Simulation summary

Within r²SCAN, Ni₆RhPd (space group P4/mmm) is found to have a theoretical band gap of 0.00 eV. silver indium disulfide (AgInS₂) (space group R3̄m) was studied in r²SCAN, where its energy of formation equals -0.53 eV/atom. Within GGA-PBEsol, Fe₃MgSn₂ (space group P6/mmm) is found to have a bulk modulus of 112 GPa. ScAl₃O₆ (space group Pbca) was studied in r²SCAN, where its energy of formation equals -3.39 eV/atom. K2MgAu9 (space group P-6m2) was studied in r²SCAN, where its bulk modulus equals 84 GPa. Within r2SCAN+rVV10, the Na₂Se(110)/Sb₂S₃(100) interface is found to have a work of separation of 0.30 J/m², a shortest distance across of 2.74 Å and an interface dipole of -0.66 eV. Within r²SCAN, Re₁₆Al₁₆Si₁₅As (space group P4mm) is found to have a net moment of 0.00 μB/atom. Sc3NiRu2 (space group Cmmm) was studied in r²SCAN, where its plasma frequency equals 5.17 eV, its rms Fermi velocity equals 6.10 ×10⁵ m/s, its resistivity times mean free path equals 11.9 ×10⁻¹⁶ Ω m², its lowest plasma frequency equals 4.75 eV, its highest plasma frequency equals 5.45 eV and its resistivity times mean free path along best axis equals 10.8 ×10⁻¹⁶ Ω m². Mg10In6Ga (space group P-31m) was studied in r²SCAN, where its field gradient Vzz (In) equals -7.80 ×10²¹ V/m², its field gradient's asymmetry (In) equals 0.95, its quadrupole coupling size (In) equals 146 MHz, its highest NQR line (In) equals 22.4 MHz, its field gradient Vzz (Ga) equals -3.57 ×10²¹ V/m² and its field gradient's asymmetry (Ga) equals 0.00. CaAgSb (space group P6̄m2) was studied in GGA-PBEsol, where its energy of formation equals -0.67 eV/atom. H at an interstitial site (Hᵢ) in Zn₃P₂S₈ (space group P4̄n2) was studied in HSE, where its transition level above valence band (+1/-1) equals 2.03 eV and its transition level below conduction band (+1/-1) equals 1.43 eV. Within r²SCAN, Hf₂NiPdCu₂In₂ (space group P4̄m2) is found to have an electrons per atom (filled shells, Hf 5d) of 3.2, a band centre from the Fermi level (filled shells, Hf 5d) of -2.57 eV, an electrons per atom (filled shells, Ni 3d) of 8.9, a band centre from the Fermi level (filled shells, Ni 3d) of -1.88 eV, an electrons per atom (filled shells, Pd 4d) of 9.2 and a band centre from the Fermi level (filled shells, Pd 4d) of -3.72 eV. Within r2SCAN+rVV10, C18H10FeN4 (space group P-1) is found to have a volume of 10.7 Å³/atom. Within r2SCAN shifted to the HSE06 gap, α-KErW (remark: 4f levels left out) is found to have an onset of direct absorption at 1 per μm of 5.28 eV, a theoretical onset above band gap of 0.16 eV, an onset of direct absorption at 10 per μm of 5.40 eV, a direct absorption at 589 nm of 0.00 per μm and an efficiency of an ideal solar cell 0.5 μm thick by direct absorption of 0.0 %. Within HSE, Fe₃Pt₂Ni (space group C2/m) is found to have a net moment of 1.91 μB/atom. Dy₃Pd₂Hg₃ (space group P6̄2m) was studied in r²SCAN, where its bulk modulus equals 83 GPa. Within TASK, magnesium silicon nitride (MgSiN₂) (space group P3m1) (using the MgGeN₂ cell parameters) is found to have a theoretical smallest direct gap of 2.452 eV. Experiment gives MgSiN2 (Pna21) a smallest direct gap of 6.35 eV (film, optical transmittance). C₇H₄CoO₂S (space group C2/c) was studied in r2SCAN+rVV10, where its theoretical band gap equals 1.32 eV. Within r2SCAN+rVV10, Ba₃Br₅Cl (space group C2/c) is found to have an electrons per atom (filled shells, Ba 5p) of 6.0, a band centre from the valence band top (filled shells, Ba 5p) of -11.08 eV, an electrons per atom (filled shells, Br 4p) of 5.8, a band centre from the valence band top (filled shells, Br 4p) of -1.09 eV, an electrons per atom (filled shells, Cl 3p) of 5.8 and a band centre from the valence band top (filled shells, Cl 3p) of -1.48 eV. Within HSE, C16H18Cl2O2Sn (space group P-1) is found to have a theoretical least direct gap of 4.34 eV, a theoretical band gap with spin-orbit coupling of 4.25 eV and a theoretical least direct gap with spin-orbit coupling of 4.35 eV. Hf₅Fe₄Pt (space group P4/mmm) was studied in r2SCAN + SOC, where its magnetic anisotropy constant equals 1.75 MJ/m³ and its magnetic anisotropy energy equals 0.44 meV per magnetic atom. CeMgGa (space group P6̄2m) was studied in r²SCAN, where its plasma frequency equals 0.93 eV, its rms Fermi velocity equals 2.78 ×10⁵ m/s, its resistivity times mean free path equals 169 ×10⁻¹⁶ Ω m², its lowest plasma frequency equals 0.74 eV, its highest plasma frequency equals 1.21 eV and its resistivity times mean free path along best axis equals 110 ×10⁻¹⁶ Ω m². A (011̄2) slab of Sr₃IrO₆ (space group R3̄) (terminated by Sr over 2 O, Sr and 2 O) was studied in r²SCAN, where its outer atoms move out from slab middle (Sr) equals -0.57 Å. Within HSE, Pt2In (space group P63/mmc) is found to have an energy of formation of -0.53 eV/atom.